Computed values

Formula & Symmetry & System & experimental value & Theory & Volume [Å³/atom] \\
\hline
N2 Na1 Ta1 & R$\bar{3}$m, rhombohedral & - & - & MACE-MPA-0 (machine-learned potential) & 12.4 \\
ReIr3 & Pm-3m & - & - & r²SCAN & 14.2 \\
K3 N1 O3 & Pmm2, orthorhombic & - & K3 N1 O3 (I4cm): volume 19.74 Å³/atom (diffraction) & r2SCAN+rVV10 & 19.3 \\
cubic cadmium fluoride & - & - & volume 13.03 Å³/atom (diffraction) & LDA & 12.5 \\
Ac2 Ag1 Cd1 & Fm$\bar{3}$m, cubic & - & - & r²SCAN & 32.4 \\
Cl1 Gd2 Mn2 & P6$_3$/mmc, hexagonal & - & - & r2SCAN+rVV10 & 22.2 \\
Cs2CeI6 & P4/mnc & - & - & GGA-PBE & 51.3 \\
Ge1 Si3 & P$\bar{4}$m2, tetragonal & - & - & GGA-PBEsol & 20.6 \\
Al2 As1 P1 & P$\bar{4}$m2, tetragonal & +1% (001) biaxial strain & - & PBE+D3(BJ) & 21.7 \\
C54 titanium disilicide & Fddd, orthorhombic & +0.75% [010] uniaxial strain & unstrained TiSi2 (Fddd): volume 14.14 Å³/atom (diffraction) & GGA-PBE & 14.3 \\
B2 YMg & Pm-3m & - & volume 27.20 Å³/atom (diffraction) & TPSS & 27.2 \\
Al2 Ta1 Ti1 & P4/mmm, tetragonal & superlattice, 2/2 stacking & - & GGA-PBEsol & 16.1 \\
F6 Mg1 Pd1 Rb2 & I4/mmm, tetragonal & - & - & r2SCAN+rVV10 & 15.1 \\
zinc-blende AlP & F-43m & +1.6% biaxial strain in the (110) plane & - & GGA-PBEsol & 20.9 \\
hexagonal lanthanum oxysulfide & - & - & volume 19.70 Å³/atom (diffraction) & PET-OMAD-S (machine-learned potential) & 19.6 \\
Be1 H4 Mg1 & I$\bar{4}$, tetragonal & - & - & r²SCAN & 11.1 \\